Simulation summary

Q: What does r²SCAN + SOC give for K2CaVCl6 in Fm-3m?
A: The magnetocrystalline anisotropy K is -0.0031 MJ/m³ and the MCA energy is -0.0052 meV per magnetic atom.

Q: What does r²SCAN + SOC give for orthorhombic Co<sub>7</sub>Hf<sub>2</sub> in Fmmm?
A: The magnetocrystalline anisotropy K is 2.23 MJ/m³, the MCA energy is 0.23 meV per magnetic atom, the anisotropy field is 5.7 T, the hardness parameter κ is 1.71, the upper bound on (BH)_max is 191 kJ/m³ and the spin magnetization μ₀M is 0.98 T.

Q: What does r²SCAN + SOC give for orthorhombic AuPd<sub>4</sub> in Immm?
A: The magnetocrystalline anisotropy K is 0.23 MJ/m³, the MCA energy is 0.028 meV per magnetic atom and the spin magnetization μ₀M is 0.16 T.

Task: estimate the r²SCAN + SOC result for orthorhombic IrNi<sub>2</sub> in Cmcm.
Answer: magnetocrystalline anisotropy K 14.8 MJ/m³, MCA energy 1.7 meV per magnetic atom, anisotropy field 58 T, hardness parameter κ 6.74, upper bound on (BH)_max 81 kJ/m³ and spin magnetization μ₀M 0.64 T

Q: What does r²SCAN + SOC give for MnSnVCl6 in P-31c?
A: The magnetocrystalline anisotropy K is -0.12 MJ/m³ and the MCA energy is -0.083 meV per magnetic atom.

Task: estimate the r²SCAN + SOC result for monoclinic Ga<sub>5</sub>Fe<sub>2</sub>Zr<sub>4</sub> in P2/m.
Answer: magnetocrystalline anisotropy K 0.23 MJ/m³, MCA energy 0.14 meV per magnetic atom and spin magnetization μ₀M 0.17 T

Q: What does r²SCAN + SOC give for tetragonal Mn<sub>2</sub>YSi<sub>2</sub> in I4/mmm?
A: The magnetocrystalline anisotropy K is 1.41 MJ/m³ and the MCA energy is 0.35 meV per magnetic atom.

Task: estimate the r²SCAN + SOC result for tetragonal ZnRh<sub>4</sub>Ni<sub>4</sub> in I4/mmm.
Answer: magnetocrystalline anisotropy K 2.61 MJ/m³, MCA energy 0.23 meV per magnetic atom, anisotropy field 9.1 T, hardness parameter κ 2.51, upper bound on (BH)_max 104 kJ/m³ and spin magnetization μ₀M 0.72 T

Q: What does r²SCAN + SOC give for monoclinic CrAgO<sub>2</sub>F<sub>2</sub> in P2<sub>1</sub>/m?
A: The magnetocrystalline anisotropy K is 0.20 MJ/m³ and the MCA energy is 0.093 meV per magnetic atom.

Task: estimate the r²SCAN + SOC result for hexagonal Ta<sub>3</sub>CrS<sub>6</sub> in P6<sub>3</sub>22.
Answer: magnetocrystalline anisotropy K -0.70 MJ/m³, MCA energy -0.76 meV per magnetic atom and spin magnetization μ₀M 0.20 T
In experiments on it, the saturation moment per atom is 0.273 μB (2 K, M(H) magnetometry).

Q: What does r²SCAN + SOC give for C14H8MnN8 in C2/c?
A: The magnetocrystalline anisotropy K is 0.011 MJ/m³ and the MCA energy is 0.025 meV per magnetic atom.

Task: estimate the r²SCAN + SOC result for rhombohedral Ta<sub>8</sub>NiC<sub>4</sub>S<sub>8</sub> in R-3m.
Answer: magnetocrystalline anisotropy K 0.10 MJ/m³, MCA energy 0.21 meV per magnetic atom and spin magnetization μ₀M 0.06 T

Q: What does r²SCAN + SOC give for trigonal CrPbNaCl<sub>6</sub> in P-31c?
A: The magnetocrystalline anisotropy K is -0.013 MJ/m³ and the spin magnetization μ₀M is 0.15 T.

Task: estimate the r²SCAN + SOC result for tetragonal PdCoBaSb<sub>2</sub> in P4/nmm.
Answer: magnetocrystalline anisotropy K 0.26 MJ/m³ and MCA energy 0.20 meV per magnetic atom

Task: estimate the r²SCAN + SOC result for hexagonal Rb<sub>2</sub>MnF<sub>6</sub> (dirubidium hexafluoromanganate) in P6<sub>3</sub>mc.
Answer: magnetocrystalline anisotropy K 0.019 MJ/m³, MCA energy 0.017 meV per magnetic atom and spin magnetization μ₀M 0.24 T

Q: What does r²SCAN + SOC give for orthorhombic Ga<sub>2</sub>Ir<sub>3</sub>Fe<sub>3</sub> in Pmmm?
A: The magnetocrystalline anisotropy K is 4.12 MJ/m³ and the MCA energy is 0.91 meV per magnetic atom.

Q: What does r²SCAN + SOC give for rhombohedral MnMgTe<sub>2</sub> in R3m?
A: The magnetocrystalline anisotropy K is 0.013 MJ/m³ and the MCA energy is 0.011 meV per magnetic atom.

Q: What does r²SCAN + SOC give for Cr2ZrTe4 in C2/m?
A: The magnetocrystalline anisotropy K is 0.37 MJ/m³, the MCA energy is 0.14 meV per magnetic atom, the anisotropy field is 1.9 T, the hardness parameter κ is 1.39, the upper bound on (BH)_max is 48 kJ/m³ and the spin magnetization μ₀M is 0.49 T.

Q: What does r²SCAN + SOC give for hexagonal Fe<sub>4</sub>LaB in P6/mmm?
A: The magnetocrystalline anisotropy K is -3.07 MJ/m³, the MCA energy is -0.40 meV per magnetic atom and the spin magnetization μ₀M is 1.21 T.